| crystal | space group | system | theory | result | measured |
|---|---|---|---|---|---|
| Te2As2S | - | sheet, two layers, parallel, Te over S | rVV10 | computed direct band gap 0.841 eV | - |
| rutile GeO₂ | P4₂/mnm | +2% isotropic strain within the (110) plane | TASK | computed direct band gap 2.578 eV | unstrained GeO2 (rutile, P42/mnm): band gap = 4.68 eV (10 K, optical absorption) |
| Na3AuSe2 | R-3c | - | HSE06 | computed direct band gap 3.559 eV; m_h* (harmonic average over directions) 0.985 m_0 | - |
| Ca₂AuO₂Cl | R3̄m | -1% isotropic strain within the (0001) plane | RS-DDH | computed direct band gap 4.752 eV | - |
| Ag2ScInS4 | I-4 | - | PBEsol0+SOC | computed direct band gap 3.254 eV | - |
| HfSi₅C₆ | R3 | - | DSH | computed direct band gap 3.184 eV | - |
| Li₂O | P4₂/mnm | biaxially strained by -3.6% in the (110) plane, cell otherwise fixed | HSE06 | computed direct band gap 5.069 eV | - |
| Sr4PbS5 | I4/mmm | (100) surface, 4.2 Å film | HSE06 | computed direct band gap 3.105 eV | - |
| HfZrS3Se | Pm | +2% uniaxial strain along [001], other dimensions held | WC | computed direct band gap 0.859 eV | - |
| CsKTeSe | P3m1 | +1.2% uniaxial strain along [11-20] | PBEsol0 | computed direct band gap 2.378 eV | - |
| Pb3MgS4 | P4/mmm | +2% biaxial strain in the (001) plane | PBEsol | computed direct band gap 0.249 eV | - |
| InTe | C2/m | - | optB88-vdW | computed direct band gap 0.392 eV | InTe (tetragonal TlSe-type, I4/mcm): band gap = 0.4 eV (77 K, scanning tunnelling spectroscopy) |